Calculated properties

formula & symmetry & case & theory & remark & result & experimental value \\
\hline
HgGeS & P21/m & - & G0W0@r2SCAN & - & onset of fast impact ionization (II) by conduction electrons in one-shot GW 4.2 eV; computed G0W0 band gap used for the impact ionization rates 0.85 eV; hole energy at the onset of rapid impact ionization from G₀W₀ 3.8 eV; G0W0 electron lifetime at 15 eV above the CBM 0.48 fs & - \\
monoclinic Ti3Te2Se2 & #12 & - & r2SCAN & - & d ln μ/d ln V of the magnetic moment μ 1.94; K 52.2 GPa & - \\
hexagonal Sc6FeIn2 & #189 & - & r2SCAN & - & unscreened free-electron (Drude) plasma energy 2.51 eV; minimum unscreened plasma energy over polarizations 1.35 eV; ħω of the lowest plasmon 13.14 eV; solar absorptance of an opaque sample 48 %; daylight transmittance of a 10 nm film 35 %; width of the photon-energy range with hyperbolic dispersion 0.00 eV & - \\
Li12Cd6In & R-3 & - & r2SCAN & - & heat of formation -0.2 eV atom⁻¹ & - \\
Ca4YPd5 & P4/mmm & - & r2SCAN & - & optical absorption per unit volume of a small spherical particle in water between 400 and 700 nm 38 μm²/μm³; optical absorption per unit volume of a small spherical particle in water between 700 and 1350 nm 4.0 μm²/μm³ & - \\
CClN & Pmmn & at 1.5 GPa & rVV10 & - & average volume per atom 17 A^3/atom & CClN (Pmmn) at ambient pressure: volume = 21.63 Å³/atom (diffraction) \\
orthorhombic Ag2MnSnTe4 & #31 & - & r2SCAN+rVV10 & - & average Bader volume of Ag 25.2 Å3; average Bader volume of Mn 17.5 Å3; average Bader volume of Sn 26.0 Å3; average Bader volume of Te 41.2 Å3 & - \\
tetragonal Ta4MoC4 & #87 & - & HSE06 & without LO-TO splitting & highest Γ-point phonon frequency 753 cm⁻¹ & - \\
GaAlSb2 & P-4m2 & - & HSE06 & - & computed Eg 1.1 eV & - \\
anhydrite III (CaSO4) & #181 & - & r2SCAN & - & constant-volume specific heat capacity at 298 K 0.723 kJ/(kg K) & - \\
Tm2Mo2C3 & C2/m & (100) surface, ending in half a plane of C over Tm & r2SCAN & - & work function Φ 4.5 eV & - \\
orthorhombic Ti3NbC2N2 & #65 & - & r2SCAN & - & near-Fermi-level density of states (DOS, window half-width ≈ 0.2 eV) 0.355 states/eV per atom & - \\
GaAlO2 & R-3m & - & r2SCAN & - & imaginary dielectric function ε2 (interband only) at 0.5 eV 12; imaginary dielectric function ε2 (interband only) at 0.75 eV 8.5; imaginary dielectric function ε2 (interband only) at 1 eV 7.4; imaginary dielectric function ε2 (interband only) at 1.25 eV 7.1; imaginary dielectric function ε2 (interband only) at 1.5 eV 7.6; imaginary dielectric function ε2 (interband only) at 2 eV 11 & - \\
tetragonal CaTiNi2 & #123 & - & r2SCAN & - & average volume per atom 16 A^3/atom & - \\
orthorhombic Ca2Co2SiC & #71 & - & r2SCAN & - & elastic shear modulus 46.0 GPa; Young's modulus 120 GPa; Poisson's ratio ν 0.30; density ρ 3.91 g/cm³; K 91.6 GPa; Ranganathan–Ostoja-Starzewski anisotropy index 3.0 & - \\
rhombohedral Th2CF & #166 & - & r2SCAN+rVV10 & - & compression modulus 124 GPa & - \\
ZrTi2NiPd3As4 & Pm & - & r2SCAN & - & Drude plasma energy ħΩ_p 0.78 eV; vF,rms 1.60 ×10⁵ m/s; figure of merit ρ0λ 141 ×10⁻¹⁶ Ω m²; lowest Drude plasma frequency 0.51 eV; largest principal value of ωp 0.99 eV; resistivity–mean free path product along the best axis 86.7 ×10⁻¹⁶ Ω m² & - \\
cubic ScNiBi(110) deposited on tetragonal NbO2(100) & - & - & r2SCAN+rVV10 & - & work of separation 1.33 J m-2; closest atomic contact across the interface 2.00 Å; dipole potential step across the interface 0.14 eV & - \\
Sr2Pb & Pnma & - & r2SCAN with spin–orbit coupling & The undoped crystal's own electrons and holes change the coefficient by 10 μV/K or more up to 10¹⁹ per cm³ at 600 K and up to 10²⁰ at 900 K, and the second set's often at heavier doping and lower temperature too. Those values, of which some even have their sign reversed, hang on the gap, and on giving electrons and holes the same relaxation time. r2SCAN usually makes a gap too narrow. HSE06 gives these bands a gap of 0.12 eV & Seebeck coefficient at zero doping and T = 600 K -188 μV K⁻¹; Seebeck coefficient at zero doping and T = 900 K -193 μV K⁻¹ & - \\
Al5PSb4 & R3m & +1.5% biaxial strain in the (0001) plane, other dimensions held & HSE12 & - & computed Eg 1.1 eV & - \\
hexagonal MgNi6Ge6 & #191 & - & r2SCAN & - & worst-axis ρ0λ 19.8 ×10⁻¹⁶ Ω m² & - \\
KMgAsO4·6H2O & Pmn21 & - & HSE06 & - & computed Eg^dir 6.02 eV; computed Eg (with SOC) 5.97 eV & - \\
triclinic C18H17F3N2 & #2 & - & r2SCAN+rVV10 & - & minimum C–H interatomic distance 1.08 Å; minimum C–N interatomic distance 1.31 Å; N–N nearest-neighbor distance 1.32 Å; C–C nearest-neighbor distance 1.35 Å; minimum C–F interatomic distance 1.35 Å & - \\
tetragonal Sn7GeS2Se4Te2 & #107 & - & PET-OMat-S (machine-learned potential) & - & highest phonon frequency at q = 0 for the cell used in the calculation 212.9 cm⁻¹ & - \\